Computed values

r²SCAN+rVV10 gives B4N3F3 [P-62m, no. 189] a net moment of 0.0 μB/atom.

r²SCAN with independent particles and HSE06's gap predicts that BiO2 [C2/c] (gap: HSE06, wavelength: 589, thickness: 500) has an electronic permittivity by independent particles of 6.21.

r²SCAN gives CaIrSn2 [Cmcm] a volume of 22 Å³/atom.

r²SCAN predicts that Pb4CuO5 [P422, no. 89] has a density of 7.91 g/cm³, an energy above competing phases of 119 meV/atom and a cohesive energy of 3.97 eV/atom.

r²SCAN+rVV10 predicts that LiMgPO4 [Pna2_1, no. 33] has a static permittivity of 5. In experiments on LiMgPO4 (Pnma), the static permittivity is 6.4 (ceramic, sintered at 950 °C).

r²SCAN gives PtAuPbBi [P3m1, no. 156] a volume of 24 Å³/atom.

GW (G0W0 from PBEsol) gives luzonite-type Ga3AlAs4 a calculated band gap of 1.6 eV. When Ga0.75Al0.25As (alloy, F-43m) is measured, the band gap is 1.81 eV (film, 300 K, direct, reflectivity).

GGA-PBE predicts that NiAs-type NiTe (remark: doubtful) has a density of states within about 0.2 eV of the Fermi level of 0.622 states/eV per atom.

r²SCAN+rVV10 predicts that Ba2AuBi [Fm-3m] has an energy of formation of -1.0 eV/atom.

Boltzmann equation in PET-MAD, on a structure that the potential relaxed and DFT didn't predicts that RbSrAs [Pnma, no. 62] (temperature: 300) has a share of the lattice thermal conductivity that is tunnelling between modes at 300 K by the Boltzmann equation in a learned potential of 10 %, a share of the heat-carrying phonons' scattering that is by four-phonon collisions at 300 K by the Boltzmann equation in a learned potential of 11 % and a free path beyond which half of the heat is carried at 300 K by the Boltzmann equation in a learned potential of 13.1 nm.

GGA-PBEsol gives the (10-10) surface of CaGa2 [P63/mmc] (11.5 Å film) (remark: doubtful: the cells may differ in a second way, such as a distortion that only some of them made, so their differences needn't come from the stated change) a work function of 4.3 eV.

GGA-PBEsol gives NiZn [Pmma, no. 51] a phonon-limited resistivity at 300 K along the best direction of 4.98 μΩ cm, a ratio of the highest to the lowest resistivity by direction of 1.28, a phonon-limited resistivity at 77 K by Ziman's formula of 0.87 μΩ cm, a rise of the phonon-limited resistivity with temperature at 300 K of 0.361 % per K, a Drude lifetime of the electrons at 300 K of 27.0 fs and a plasma energy in PBEsol of 5.75 eV.

r²SCAN gives GaAsP2O8 [P1, no. 1] a volume of 14 Å³/atom.

PW91 predicts that NaNCO [R3m, no. 160] has a volume of 15 Å³/atom. When it is measured, the volume is 13.93 Å³/atom (diffraction).

r²SCAN gives Hf incorporated on the Sc sublattice (site 2 of 2) in YSc2Al2N5 [R3m, no. 160] (sublattice concentration 1/8) a calculated widest gap near the Fermi level of 0.431 eV and a calculated gap between filled and empty levels of 0.000 eV.

DFT-LDA gives Al2PSb [P-4m2] (+1.5% uniaxial strain along [001], other dimensions held) a hole mass (harmonic mean over directions) of 0.230 m_e, an energy relative to the unstrained cell of 1.694 meV/atom and a uniaxial stress, positive in tension of 1.530 GPa.